DFT results

Task: estimate the r2SCAN result for Ca2Pt3Ge2 in C2/m.
Answer: cell volume per atom 19 A^3/atom

Task: estimate the r2SCAN result for a substitutionally disordered alloy of HfZrN (23.3% Hf) in #225.
Answer: cell volume per atom 12 A^3/atom

Task: estimate the r²SCAN+U result for Li4FeGeO6 in C2.
Answer: cell volume per atom 8 A^3/atom

Q: What does r²SCAN+rVV10 give for In3 Li2 Na1 S3 Se3 in #8?
A: The cell volume per atom is 21 A^3/atom.

Q: What does r²SCAN+rVV10 give for NbV2S6 in C2/m?
A: The cell volume per atom is 19 A^3/atom.

Task: estimate the r2SCAN result for Ir1 Ni2 Ta1 in #123.
Answer: cell volume per atom 13 A^3/atom

Task: estimate the r²SCAN+rVV10 result for In1 P2 S6 Tl1 in #2.
Answer: cell volume per atom 24 A^3/atom

Task: estimate the r2SCAN result for In4 Mg2 Sr1 Zn1 in #166.
Answer: cell volume per atom 26 A^3/atom

Task: estimate the r²SCAN+rVV10 result for delafossite CuInO2 in R-3m.
Answer: cell volume per atom 14 A^3/atom
Experimentally, it has a volume of 13.60 Å³/atom (diffraction).

Q: What does r2SCAN give for Au1 Nb1 Ru2 in #123?
A: The cell volume per atom is 15 A^3/atom.

Q: What does r²SCAN+rVV10 give for Ta6S in P-1?
A: The cell volume per atom is 17 A^3/atom.
When Ta6S (P-1) is measured, the volume is 17.26 Å³/atom (diffraction).

Task: estimate the r2SCAN result for Ag2BeSnS4 in I-42m.
Answer: cell volume per atom 21 A^3/atom

Task: estimate the vdW-DF-cx result for CaIr2SiGe in I4mm.
Answer: cell volume per atom 17 A^3/atom

Q: What does OFR2 give for Bi1 P1 Sc2 in #194?
A: The cell volume per atom is 22 A^3/atom.

Task: estimate the PBEsol result for Ga1 In5 P3 Sb3 in #156.
Answer: cell volume per atom 29 A^3/atom

Q: What does r²SCAN+D3(BJ) give for TiSn2S3Se3 in P3m1?
A: The cell volume per atom is 23 A^3/atom.

Q: What does PET-OMAD-S (machine-learned potential) give for HfCu in P4/nmm?
A: The cell volume per atom is 16 A^3/atom.

Task: estimate the r²SCAN+rVV10 result for Ta1 Te1 in #129.
Answer: cell volume per atom 24 A^3/atom

Q: What does LDA give for RhSn in P63/mmc?
A: The cell volume per atom is 18 A^3/atom.
When RhSn (P213) is measured, the volume is 16.90 Å³/atom (diffraction).

Task: estimate the PBEsol result for Li4AgAuSb2 in P-4m2 (1 + 1 superlattice).
Answer: cell volume per atom 17 A^3/atom

Q: What does PBEsol give for zinc-blende CdSe in #216?
A: The cell volume per atom is 28 A^3/atom.
In the lab, CdSe (P63mc) shows a volume of 28.05 Å³/atom (diffraction).

Q: What does LAK give for TiAgAl2 in P-6m2?
A: The cell volume per atom is 17 A^3/atom.

Task: estimate the PET-MAD-S 1.6 (machine-learned potential) result for Ag2 Al2 Y1 in #139.
Answer: cell volume per atom 20 A^3/atom

Q: What does r2SCAN give for Ba4 Ge5 Zn3 in #187?
A: The cell volume per atom is 28 A^3/atom.